| crystal | space group | system | experiment | theory | remark | total magnetic moment per atom [Bohr magnetons per atom] |
|---|---|---|---|---|---|---|
| Sr3LaAgMn2O9 | P321 | - | - | r2SCAN+U | the magnetic order is undecided | 0.00 |
| Sc7N | P2_1 | - | - | DFT (r2SCAN) | - | 0.62 |
| spinel MnFe2O4 | - | - | saturation moment per atom = 0.714 μB (extrapolated to 0 K) | HSE06+D3 | D3 may have made this false | 0.71 |
| RbRuO2 | C2/c | at 1.5 GPa | - | DFT (r2SCAN) | - | 0.25 |
| CoPt3 | I4/mmm | - | Co0.25Pt0.75 (Pm-3m): saturation moment per atom = 0.61 μB | DFT (PBEsol) | - | 0.67 |
| AgPdF4 | C2/c | - | - | DFT (r2SCAN) | - | 0.00 |
| berthierite (FeSb2S4) | - | - | - | DFT (r2SCAN) | - | 0.00 |
| ZnInMoO4 | Imma | - | - | r2SCAN+U | - | 0.00 |
| FePt8 | I4/mmm | - | - | DFT (r2SCAN) | - | 0.66 |
| CsCoCrF6 | C2/m | - | - | r2SCAN+U | - | 0.00 |
| Tl3AsS3 | P213 | - | - | r2SCAN+rVV10 | - | 0.00 |
| PbSnPoTe | R3m | - | - | r2SCAN+rVV10 | - | 0.00 |